DFT results

W<sub>2</sub>NI<sub>8</sub> (space group P-1, triclinic)
functional: hybrid DFT (HSE06)
calculated E<sub>g</sub>: 0.46 eV

vertical WSTe/Mo<sub>x</sub>W<sub>1−x</sub>S<sub>2</sub> (x = 0.25) heterostructure of monolayers
functional: r2SCAN+rVV10 with HSE06 band edges
remark: this method failed a lab check: barrier for holes
valence band offset (bottom layer relative to the top layer): -1.30 eV

melt-quenched amorphous silicon aluminum boron oxynitride (Al/(Si+Al+B) = 0.18, B/(Si+Al+B) = 0.08, N/(N+O) = 0.48)
functional: r2SCAN+rVV10
remark: a learned potential made the glass
density (d): 2.777 g/cc
Young modulus: 161.744 GPa
average number of nearest neighbors per cation: 3.975
avg. bond length: 1.708 Å
formation energy E<sub>f</sub>: -1.979 eV atom⁻¹

RbRh2F6 (space group Fd-3m), (111) surface
functional: DFT-PBEsol
E<sub>vac</sub> − E<sub>F</sub>: 3.92 eV

Ta<sub>6</sub>RhPd (space group Pm-3, cubic)
functional: DFT (r2SCAN)
free-carrier plasma frequency: 2.73 eV
root mean square (RMS) electron velocity on the Fermi surface: 2.68 ×10⁵ m/s
electrical resistivity times electron MFP: 19.9 ×10⁻¹⁶ Ω m²

FrLiHgSe<sub>2</sub> (space group I-4m2, tetragonal), Cl at the Se position (Cl<sub>Se</sub>), 1 in every 10 substituted
functional: hybrid DFT (HSE06)
calculated maximum bandgap in the neighbourhood of the Fermi energy: 1.517 eV
calculated occupied-unoccupied gap: 0.000 eV

Sr<sub>2</sub>CoHfO<sub>6</sub> (space group P4/mmm, tetragonal)
functional: r2SCAN+U
logarithmic derivative of the magnetic moment with respect to volume: 0.41
incompressibility K: 164 GPa

Li<sub>4</sub>Al<sub>3</sub>Ti<sub>3</sub>Nb<sub>5</sub>O<sub>25</sub> (space group Cm, monoclinic)
functional: DFT (r2SCAN)
ion-clamped dielectric constant: 4.63
min. optical phonon freq.: -132 cm⁻¹
highest Γ-point phonon frequency including LO–TO splitting: 1020 cm⁻¹
maximum principal refractive index n<sub>max</sub>: 2.17
largest principal Born effective charge of Nb: 10.93 e

IrSnS (space group P21/c)
functional: DFT-PBEsol
lowest ω<sub>opt</sub>(Γ) (< 0 if imaginary): 91.05 cm⁻¹

La<sub>2</sub>IrCu<sub>3</sub>Sn<sub>4</sub> (space group P-4m2, tetragonal)
functional: DFT (r2SCAN)
La-5d N(E<sub>F</sub>) per eV per La atom: 0.61
La-4f N(E<sub>F</sub>) per eV per La atom: 0.10
Ir-5d N(E<sub>F</sub>) per eV per Ir atom: 0.96
Cu-3d N(E<sub>F</sub>) per eV per Cu atom: 0.10
Sn-5s N(E<sub>F</sub>) per eV per Sn atom: 0.063
Sn-5p N(E<sub>F</sub>) per eV per Sn atom: 0.33

C<sub>2</sub>H<sub>5</sub>N<sub>3</sub>O<sub>3</sub> (space group Cc, monoclinic), at 4 gigapascals
functional: r2SCAN+D3(BJ)
cell volume per atom: 7.1 Å^3/atom
observed: C2H5N3O3 (Cc) at ambient pressure: volume = 8.42 Å³/atom (77 K, diffraction)

Li<sub>2</sub>Ti<sub>6</sub>O<sub>13</sub> (space group C2/m, monoclinic), native Li interstitial (Li<sub>i</sub>), in the growth limit that most favours this defect
functional: r2SCAN with HSE06 band edges
remark: further charges may be stable
formation energy (E<sub>F</sub> = E<sub>g</sub>/2): -1.01 eV